According to r²SCAN, NiPt₃ (Pmm2, orthorhombic) has a reflectance at a wavelength of 450 nm of 63 %, a reflectance at a wavelength of 550 nm of 69 %, a reflectance at a wavelength of 633 nm of 72 % and a reflectance at a wavelength of 650 nm of 73 %.
According to r²SCAN, In₂GaAlO₆ (P-6m2, hexagonal) (+2.4% isotropic strain within the (0001) plane) has a volume of 11.5 Å3/atom.
According to vdW-DF, Cu₅Zn₂Ga (I4/mmm, tetragonal) (+1.2% [110] uniaxial strain) has an average DOS within approximately ±0.2 eV of the Fermi level of 0.267 states/eV per atom.
At the r2SCAN with HSE06 band edges level, C_N in CaMg₂N₂ (P-3m1, trigonal) shows a N_unpaired (q = +2) of 3, a N_unpaired (q = +1) of 2, a N_unpaired (q = 0) of 1 and a N_unpaired (q = -1) of 0.00.
At the r²SCAN level, Y₂Pd₂Sn (C2/c, monoclinic) shows an interband part of Im ε(ω) at a photon energy of 0.5 eV of 57, an interband part of Im ε(ω) at a photon energy of 0.75 eV of 44, an interband part of Im ε(ω) at a photon energy of 1 eV of 44, an interband part of Im ε(ω) at a photon energy of 1.25 eV of 36, an interband part of Im ε(ω) at a photon energy of 1.5 eV of 24 and an interband part of Im ε(ω) at a photon energy of 2 eV of 17.
According to HSE, the (001) surface of Cu2In2Se3S (C2) (ending in Se over In, from the bulk band edges) has a surface ionization energy of 5.67 eV.
According to HSE, Sr3CrN3 (Cmcm) has a largest sphere-integrated Cr moment magnitude of 0.80 μ_B.
At the r²SCAN level, Ca₃Zn₂Ga₃ (Cmcm, orthorhombic) shows a DOS(EF) of 0.54 per eV per atom.
At the r²SCAN level, ZrCoNi (Imma) shows a net spin moment of 0.00 Bohr magnetons per atom.
At the optB88-vdW level, rock-salt PuSb shows an average DOS within approximately ±0.4 eV of the Fermi level of 3.090 states/eV per atom, a spin polarisation in the vicinity of the Fermi level of 95.10 % and a maximum atom-resolved spin moment of 5.010 μ_B. Measurements on it find an ordered moment of 0.63 μB (for Pu).
At the PET-MAD-S 1.6 (machine-learned potential) level, NbAs (P4/nmm) (remark: without LO-TO splitting) shows a highest phonon wavenumber at q = 0 (without LO–TO splitting) of 216 1/cm. When NbAs (body-centred tetragonal, non-centrosymmetric (C4v), I41md) is measured, the highest zone-centre phonon is 275 cm⁻¹ (single crystal, 300 K, Raman spectroscopy).
According to SOGGA, neutral Scᵢ in ScPtGe (Pnma, orthorhombic) (24-atom supercell) (remark: doubtful: the cell, or its vacuum, may be too small for this result) has an average DOS within approximately ±0.4 eV of the Fermi level of 0.407 states/eV per atom.
At the PET-OMAD-S (machine-learned potential) level, Cd3Pt4In (I4/mmm) shows a lowest q = 0 optical phonon frequency ν_opt (minus sign if imaginary) of 68.40 1/cm.
At the PET-MAD-S 1.6 (machine-learned potential) level, WMoSiN (Pmm2, orthorhombic) shows a GH of 116.6 GPa, an E_VRH of 302.6 GPa, a polycrystalline Poisson's ratio ν (Hill average) of 0.298, a polycrystalline longitudinal sound velocity of 6.222 km/s, a polycrystalline transverse sound velocity of 3.337 km/s and an elastic-constant Debye temperature TD of 474.7 K.
According to r²SCAN, Ti₃CuN (Cmcm, orthorhombic) has a Fermi-level DOS projected onto Ti 3d orbitals (per eV per Ti atom) of 1.01, a Fermi-level DOS projected onto Cu 3d orbitals (per eV per Cu atom) of 0.21 and a Fermi-level DOS projected onto N 2p orbitals (per eV per N atom) of 0.038.
According to r2SCAN+rVV10, TlHgO (C2/m) has an average Bader volume of Tl of 26.7 Å^3, an average Bader volume of Hg of 28.1 Å^3 and an average Bader volume of O of 14.3 Å^3.
At the GGA-PBEsol level, GaAlTe₂ (Pnma, orthorhombic) shows a polycrystalline transverse sound velocity of 1.958 km/s and an elastic-constant Debye temperature TD of 212.3 K.
At the r2SCAN+rVV10 level, Tm3Sb (P42/n) shows an interband part of Im ε(ω) at a photon energy of 0.5 eV of 57, an interband part of Im ε(ω) at a photon energy of 0.75 eV of 39, an interband part of Im ε(ω) at a photon energy of 1 eV of 26, an interband part of Im ε(ω) at a photon energy of 1.25 eV of 20, an interband part of Im ε(ω) at a photon energy of 1.5 eV of 18 and an interband part of Im ε(ω) at a photon energy of 2 eV of 13.
According to r²SCAN, VMnCo4Si2 (R-3m) has an unscreened plasma frequency of 2.34 eV, a root-mean-square Fermi velocity of 2.31 ×10⁵ m/s, a product of electrical resistivity ρ and carrier mean free path λ of 22.3 ×10⁻¹⁶ Ω m², a min. plasma freq. of 2.13 eV, a maximum plasma frequency of 2.44 eV and a ρ0λ along the best axis of 20.6 ×10⁻¹⁶ Ω m².
At the strained cells' stresses (r2SCAN) level, MgBeSi₂As₄ (I-4, tetragonal) shows a longitudinal modulus M passed to AMSET of 132 GPa.
At the GGA-PBEsol level, neutral Rhᵢ in La₂Rh₄AuAs₃ (P-4m2, tetragonal) (30-atom supercell) (remark: doubtful: the average over energy may be far from the value at the Fermi level itself, and can even change the other way) shows an average DOS within approximately ±0.4 eV of the Fermi level of 0.568 states/eV per atom.
According to r²SCAN, VRh₃Pt₂ (Cmmm, orthorhombic) has an interband part of Im ε(ω) at a photon energy of 3 eV of 18 and an interband part of Im ε(ω) at a photon energy of 5 eV of 5.1.
According to r2SCAN+rVV10, Y₂MgBi (P4/mmm, tetragonal) has a DOS at the Fermi level (SOC included) of 0.15 per eV per atom.
According to r²SCAN, PdPt₃Si₂ (Pmc2₁, orthorhombic) has a bare conduction-electron plasma energy Ep of 3.32 eV, a smallest principal Drude plasma energy ħω_p of 2.54 eV, a lowest bulk plasmon energy of 21.62 eV, a solar absorptance αs (opaque) of 45 %, a luminous transmittance T_lum for a 10 nm thin film of 22 % and a width of the hyperbolic region of 0.00 eV.